Rh2SnBi (space group No. 187) / r2SCAN / V/N 20.0 Å3/atom
MgVBr6 (space group No. 148), biaxial ε∥ = +1.5%, (0001) plane / r2SCAN / V/N 27.0 Å3/atom
Ba2GeO4 (space group No. 62) / rigid-ion Morse (force field) / V/N 17.5 Å3/atom
NiTeSe5 (space group No. 1) / r2SCAN+rVV10 / V/N 24.2 Å3/atom
NiV2O6 (space group Cmmm) / PBEsol (remark: doubtful) / V/N 9.4 Å3/atom; vs experiment: NiV2O6 (P-1): volume 10.88 Å³/atom (diffraction)
Fe2Rh5Pt (space group No. 139), biaxial ε∥ = +1.5%, (001) plane / r2SCAN / V/N 13.9 Å3/atom
SrRh3Sb2 (space group No. 12) / r2SCAN / V/N 20.2 Å3/atom
Ca6GeO8 (space group No. 225) / r2SCAN / V/N 13.8 Å3/atom
ordered Ge0.25Si0.75 (space group No. 9), +3% uniaxial deformation along [100] / PBEsol / V/N 18.9 Å3/atom
Sc6SnAs2S3 (space group C2/m) / r2SCAN / V/N 19.9 Å3/atom
HgTe (space group No. 154) / HSE06 / V/N 33.4 Å3/atom; vs experiment: HgTe (F-43m): volume 33.50 Å³/atom (diffraction)
Sn2As2Se5 (space group P-3m1), P-3m1 order with 0% unlike pairs / rev-vdW-DF2 / V/N 24.5 Å3/atom
LiVO(PO4)·2H2O (space group No. 64) / r2SCAN+U / V/N 9.2 Å3/atom; vs experiment: volume 9.20 Å³/atom (223 K, diffraction)
ZnPSe2S (space group P-1) / r2SCAN+D3(BJ) / V/N 21.7 Å3/atom
CaIn2Sb (space group No. 123), at 1.5 GPa / AM05 / V/N 25.3 Å3/atom
Cd2GaSbO6 (space group R3) / r2SCAN / V/N 11.4 Å3/atom
NaPdIO6 (space group No. 163) / r2SCAN / V/N 13.0 Å3/atom
Ba2Ga4Al (space group No. 11) / r2SCAN / V/N 25.7 Å3/atom
Ag6Zn2Ga3 (space group No. 166) / r2SCAN / V/N 16.6 Å3/atom
AlN (space group No. 160), +0.8% uniaxial deformation along [0001] / rSCAN / V/N 10.4 Å3/atom; vs experiment: unstrained AlN (P63mc): volume 10.43 Å³/atom (diffraction)
ZrTi6C2N5 (space group No. 8), -1% uniaxial deformation along [010] / r2SCAN / V/N 10.1 Å3/atom
K2CdGe (space group Cmcm), at 1 GPa / r2SCAN / V/N 31.9 Å3/atom
Mn2Fe2PdPt (space group No. 10) / optPBE-vdW (remark: not the ground state) / V/N 14.2 Å3/atom
La4Y3AlO12 (space group No. 2) / PET-OMAD-S (machine-learned potential) / V/N 14.2 Å3/atom